DFT results

1. Rb3BiV2O8 (P-3m1): HSE06 calculated E_g (direct) 4.65 eV, calculated electronic band gap E_g with SOC included 4.06 eV, calculated lowest direct energy gap with spin–orbit effects 4.06 eV
2. SrBi4S7 (Cm, No. 8): r2SCAN+rVV10 E_hull 36 meV per atom, atomization energy per atom 3.57 eV per atom, mass density 6.02 g/cm³, ΔH_f (incl. SOC) -0.656 eV per atom
3. AgAuBr2Cl2 (C2/c, No. 15): r2SCAN+rVV10 shifted to the HSE06 gap calculated onset energy in excess of the band gap E_g 0.34 eV, direct absorption edge (α = 10 μm⁻¹) 2.19 eV, linear absorption coefficient (direct transitions, 589 nm) 7.3 per μm, photovoltaic efficiency limit of a 0.5 μm film from direct optical transitions 19.6 %
4. Sc2Ir2Ga3Ge (Cm, No. 8): r2SCAN stiffness coefficient c44 84.0 GPa, stiffness coefficient c55 67.0 GPa, stiffness coefficient c66 34.3 GPa, stiffness coefficient c15 1.0 GPa, stiffness coefficient c25 3.8 GPa, stiffness coefficient c35 1.4 GPa
5. MgGeP2 (P-4m2), electrons: HSE06+SOC Seebeck coefficient α for a doping density of 1e+18/cm³ at 300 K -381 uV/K, Seebeck coefficient α for a doping density of 1e+19/cm³ at 300 K -194 uV/K, Seebeck coefficient α for a doping density of 1e+20/cm³ at 300 K -62 uV/K
6. CH7N5O3 (P-1): r2SCAN+rVV10 m_e* 5.50 m_0
7. BaCaTe4 (P4/nbm), O on Te's site, in the growth that favours it most: r2SCAN+rVV10 with HSE06 band edges (remark: further charges may be stable) ΔH_f (E_F = E_VBM + E_g/2) 1.28 eV
8. ZrSiS (P4/nmm, No. 129): rVV10 elastic stiffness constant C33 178 GPa, elastic stiffness constant C44 82.8 GPa, elastic stiffness constant C66 117 GPa
9. karrooite (MgTi2O5) (Cmcm, No. 63), Mg monovacancy (V_Mg): r2SCAN with HSE06 band edges number of singly occupied orbitals in the +3 charge state 1, number of singly occupied orbitals in the +2 charge state 2, number of singly occupied orbitals in the +1 charge state 1, number of singly occupied orbitals in the 0 charge state 0.00, number of singly occupied orbitals in the -2 charge state 0.00
10. Sr6Y2Ga4O15 (C2, No. 5): r2SCAN+SOC hole-band spin splitting 0.00 meV, CB spin splitting 0.00 meV
11. MnPSe3 (C2/m): r2SCAN+rVV10 highest spin moment in any atom-centred sphere 4.38 μ_B [experiment: MnPSe3 (layered rhombohedral, R-3): ordered moment 4.666 μB (powder, for Mn, 15 K, neutron magnetic PDF)]
12. KEuPdO3 (C2/m, No. 12): r2SCAN effective density of states in the valence band at 300 K 3.2e+20 per cm³, E(VB) − E(VB−1) in the spin channel of the valence-band maximum 0.02 eV, separation of the valence-band edges of the two spin channels 0.04 eV